First-principles data

| crystal | symmetry | case | method | remark | result | lab value |
|---|---|---|---|---|---|---|
| manganotapiolite (MnTa<sub>2</sub>O<sub>6</sub>) | - | - | HSE06 | - | computed direct band gap 3.12 eV | - |
| tetragonal BiOBr | P4/nmm, no. 129 | - | optB88-vdW | - | volume 21.6 Å³ per atom | volume 20.64 Å³/atom (diffraction) |
| SrPd2Bi2 | P21/m | - | r2SCAN+rVV10 | - | Pd–Bi nearest-neighbor distance 2.70 angstrom; Sr–Pd nearest-neighbor distance 3.26 angstrom | - |
| Hf1 La2 O5 | Pnma, no. 62 | - | r²SCAN | - | n(La 5d) per atom summed over filled states 1.1; centroid of the occupied La 5d PDOS (E<sub>VBM</sub> = 0) -1.89 eV; n(La 4f) per atom summed over filled states 0.2; centroid of the occupied La 4f PDOS (E<sub>VBM</sub> = 0) -0.87 eV; n(Hf 5d) per atom summed over filled states 1.8; centroid of the occupied Hf 5d PDOS (E<sub>VBM</sub> = 0) -2.55 eV | - |
| Cd2 Cs2 S1 Se2 | C2/m, no. 12 | - | HSE06 | - | computed direct band gap 2.37 eV; computed band gap including spin-orbit coupling 2.34 eV | - |
| IrZn8Ga2 | C2/m | - | r²SCAN | - | density of states at the Fermi level with spin-orbit coupling 0.26 per eV per atom | - |
| tetragonal tungsten bronze Ba<sub>3</sub>ZrTa<sub>4</sub>O<sub>15</sub> | - | - | r2SCAN + SOC | - | spin-orbit-induced spin splitting in the valence band 0.00 meV; valence-band spin-splitting constant 0.00 eV Å; spin splitting Δ<sub>CB</sub> 0.00 meV; k-linear conduction-band spin-splitting coefficient 0.00 eV Å | - |
| Cr<sub>2</sub>AlC (0001)/Ni<sub>2</sub>Ge (001) | - | - | r2SCAN+rVV10 | - | W<sub>sep</sub> 4.57 J/m²; minimum distance across the interface d<sub>min</sub> 2.30 angstrom; interfacial contact potential -0.09 eV | - |
| MgGeAs<sub>2</sub> (100)/CdSnP<sub>2</sub> (100) junction, coincidence cell 2 | - | - | HSE06 | not checked against measurements | valence-band offset (film minus the substrate) 0.03 eV; conduction-band offset (film minus the substrate) 0.36 eV | - |
| Ag2 Cd1 Ge1 S4 | I-42m, no. 121 | uniaxial strain ε = -1% along [100] | PBEsol | - | lowest zone-center optical phonon frequency (negative if imaginary) 35.58 cm-1 | - |
| Ag1 H3 K2 | Cmce, no. 64 | - | r²SCAN | - | energy above the convex hull 0.0 meV/atom; cohesive energy 2.14 eV atom⁻¹; mass density 2.82 g/cc | - |
| Ag2 Cs2 Pa1 Te4 | C222, no. 21 | - | HSE06 | - | computed direct band gap 2.43 eV; computed band gap including spin-orbit coupling 2.26 eV | - |
| Al1 Au6 Ga2 | P-62m, no. 189 | - | r²SCAN | - | interband imaginary permittivity ε″ at 3 eV 5.8; interband imaginary permittivity ε″ at 5 eV 4.2 | - |
| AgCr7N16 | Amm2 | - | r²SCAN | - | maximum local magnetic moment 2.11 Bohr magnetons; net magnetization 0.15 T; unsigned degree of spin polarisation at E<sub>F</sub> 19 % | - |
| Mg1 O2 Rb2 | Ibam, no. 72 | - | r2SCAN for the defects, against the other code's G0W0 band edges | - | p-type Fermi-level pinning energy relative to the G₀W₀ valence band maximum 0.56 eV; n-type dopability limit E<sub>C</sub> − E<sub>F</sub> (E<sub>C</sub> from one-shot GW) 1.52 eV | - |
| Li2 O6 Te1 Zr1 | R3, no. 146 | T/K = 600 | r²SCAN | - | 50% quantile of the κ<sub>L</sub>-weighted phonon frequency distribution for a 100 nm grain size 97 cm-1; 90% quantile of the κ<sub>L</sub>-weighted phonon frequency distribution for a 100 nm grain size 299 cm-1 | - |
| amorphous Hf61Zr32Y7 oxide | - | - | r2SCAN+rVV10 | a learned potential made the glass; this method failed its lab check; its conductivities tend to be low | κ<sub>AF</sub> at 100 K 0.423 W/(m·K); κ<sub>AF</sub> at 150 K 0.597 W/(m·K); κ<sub>AF</sub> at 200 K 0.728 W/(m·K); κ<sub>AF</sub> at 250 K 0.822 W/(m·K); κ<sub>AF</sub> at 400 K 0.970 W/(m·K); κ<sub>AF</sub> at 500 K 1.02 W/(m·K) | - |
| TiN (001)–LiNbO<sub>3</sub> (11−20) interface | - | - | r2SCAN+rVV10 | - | equilibrium interfacial distance d<sub>0</sub> 1.92 angstrom | - |
| Hf2 Ni1 Si2 | P4/mbm, no. 127 | (100) face, film 9.2 angstroms in thickness | PBEsol | - | computed E<sub>g</sub> 0.00 eV | - |
| As2 Cu1 Ga3 Se2 | P-4m2, no. 115 | - | DD-r2SCANH with spin-orbit coupling | - | computed E<sub>g</sub> 0.75 eV | - |
| YNi5Si3 | Pnma | - | r²SCAN | - | shear modulus 75.5 GPa; Young modulus 198 GPa; Poisson's ratio 0.31; mass density 6.73 g/cc; K 178 GPa; universal elastic anisotropy (A<sub>U</sub>) 0.48 | - |
| W2Fe3Ir4 | C2/m | - | r²SCAN | - | net magnetization 0.77 T; P(E<sub>F</sub>) -28 % | - |
| Hg7Se6Te | R3m | at 2 GPa | Stillinger-Weber (force field) | - | lowest zone-center optical phonon frequency (negative if imaginary) 18.10 cm-1 | - |
| Li1 O2 Y1 | R-3m, no. 166 | - | LDA | - | C44 -2.13 GPa | - |